Calculated properties

crystal & symmetry & method & remark & result & experiment \\
\hline
V$_3$Li$_2$O$_7$ & #1 & r2SCAN+U & - & largest atomic moment 0.78 μB; magnetisation 0.00 T; lead of parallel spins over the best other order -3 meV per magnetic atom & - \\
Ni$_2$CdF$_6$ & #136 & r2SCAN+U & - & largest atomic moment 1.75 μB; magnetisation 0.00 T; lead of parallel spins over the best other order -23 meV per magnetic atom & - \\
WICl$_2$ & #38 & DFT-HSE06 & - & largest atomic moment 1.40 μB; magnetisation 0.00 T; lead of parallel spins over the best other order -94 meV per magnetic atom & - \\
CrPdF$_6$ & #2 & r2SCAN+U & - & largest atomic moment 2.29 μB; magnetisation 0.00 T & - \\
AgMnBr4 & P21/c & r2SCAN+U+rVV10 & - & largest atomic moment 4.53 μB; magnetisation 0.00 T; lead of parallel spins over the best other order -4 meV per magnetic atom & - \\
KLaCo2O5 & P4/mmm & r2SCAN+U+rVV10 & - & largest atomic moment 2.70 μB; magnetisation 0.00 T; lead of parallel spins over the best other order -353.6 meV per magnetic atom & - \\
OsCrSr$_2$O$_6$ & #127 & r2SCAN+U & - & largest atomic moment 2.27 μB; magnetisation 0.00 T; size of the spin polarisation at Fermi level 0.0 %; lead of parallel spins over the best other order -178 meV per magnetic atom & OsCrSr2O6 (R-3): ordered moment = 2.03 μB (for Cr, give or take 0.3, at 2 K, by neutron diffraction, on a powder); OsCrSr2O6 (R-3): saturation moment per atom = 0.022 μB (polycrystal, 4.5 K, vibrating-sample magnetometry up to 35 T) \\
double perovskite OsNiBa$_2$O$_6$ & - & r2SCAN+U & - & largest atomic moment 1.75 μB; magnetisation 0.36 T; size of the spin polarisation at Fermi level 100 %; lead of parallel spins over the best other order 13 meV per magnetic atom & ordered moment = 2.13 μB (for Ni, 5 K, neutron powder diffraction in 45 kOe); OsNiBa2O6 (P-3m1): saturation moment per atom = 0.071 μB (powder, 5 K, SQUID isothermal magnetization) \\
Cr$_2$ScRb$_4$F$_{12}$ & #109 & DFT-HSE06 & - & largest atomic moment 3.14 μB; magnetisation 0.00 T; lead of parallel spins over the best other order -5 meV per magnetic atom & - \\
IrCe$_2$N$_3$ & #71 & DFT-r2SCAN & the magnetic order is undecided & largest atomic moment 0.33 μB; magnetisation 0.11 T; size of the spin polarisation at Fermi level 53 %; lead of parallel spins over the best other order 1.9 meV per magnetic atom & - \\
CoGeO$_3$ & #163 & r2SCAN+U & - & largest atomic moment 2.57 μB; magnetisation 0.00 T; lead of parallel spins over the best other order -5 meV per magnetic atom & CoGeO3 (C2/c): ordered moment = 4.39 μB (single crystal, for Co, 3 K, single-crystal neutron diffraction) \\
MnTcSb & #8 & DFT-r2SCAN & - & largest atomic moment 3.90 μB; magnetisation 0.00 T; size of the spin polarisation at Fermi level 0.0 %; lead of parallel spins over the best other order -405.7 meV per magnetic atom & - \\